Experimental results

| composition | unit-cell volume [Å³], experimental |
|---|---|
| In2Te2H2SO11 (C2/c, Z = 8, 293 K, diffraction) | 1871 |
| NaAuSe2 (P21/c, 16 atoms per cell, diffraction) | 379.8 |
| AlH3NCl3 (Pbca, 64 atoms per cell, diffraction) | 1159 |
| HgS (P3221, 6 atoms per cell, diffraction) | 141.3 |
| Na3P (DO18, P63/mmc, 8 atoms per cell) | 190.2 |
| C4H2BrO (C2/c, 64 atoms per cell, 200 K, diffraction) | 850.9 |
| Cd2Nb2O7 (pyrochlore, Fd-3m, Z = 8, 298 K, cubic phase) | 1116 |
| Rb3BP2 (C2/c, Z = 4, diffraction) | 776 |